Simulation summary

Calculations on monoclinic Ga2PSb5Sn2Zn2 [C2] with HSE (remark: doubtful) yield a calculated E_gap of 0.3 eV. With HSE, we obtain for orthorhombic B12MgSi2 [Cmc21] a calculated E_gap of 2.6 eV. With HSE, we obtain for cubic AuBa2O6Y [Fm-3m] a calculated E_gap of 3.3 eV. With PBE0, we obtain for ZrGeO4 [I41/a] a calculated E_gap of 6.6 eV. Calculations on orthorhombic As2KNa5 [Immm] with HSE yield a calculated E_gap of 0.3 eV. Calculations on monoclinic AsSe2 [C2] with DFT-LDA yield a calculated E_gap of 1.1 eV. Calculations on SrAg5 [F-43m] with DFT-LDA yield a calculated E_gap of 0.0 eV. With HSE, we obtain for orthorhombic Nb2O4Sr [Pbcm] a calculated E_gap of 1.9 eV. Calculations on HgCr2S4 [Fd-3m] with revPBE yield a calculated E_gap of 0.0 eV. Experiment gives it an optical gap of 1.4 eV (spinel, 298 K). Calculations on hexagonal Mg5O6Zn [P-6m2] (biaxially strained by +2% in the (11-20) plane) with DD-r²SCANH yield a calculated E_gap of 5.9 eV. Calculations on tetragonal MgRhZr2 [P4mm] with HSE12s yield a calculated E_gap of 0.0 eV. With HSE, we obtain for NaCuHfSe3 [Pnma] a calculated E_gap of 1.1 eV. When NaCuHfSe3 (P21/m) is measured, the band gap is 1.3 eV (powder, diffuse reflectance). Calculations on monoclinic CuNi3SbSn2 [Cm] with BEEF-vdW yield a calculated E_gap of 0.0 eV. With GGA-PBEsol, we obtain for Hf6VSb2 [P-62m] (+3.6% shear strain between [1-100] and [0001]) a calculated E_gap of 0.0 eV. Calculations on monoclinic Fe3Mo5N8 [C2/m] with HSE yield a calculated E_gap of 0.0 eV. Calculations on monoclinic Np2Rb3S6Th [C2/m] with HSE yield a calculated E_gap of 0.0 eV.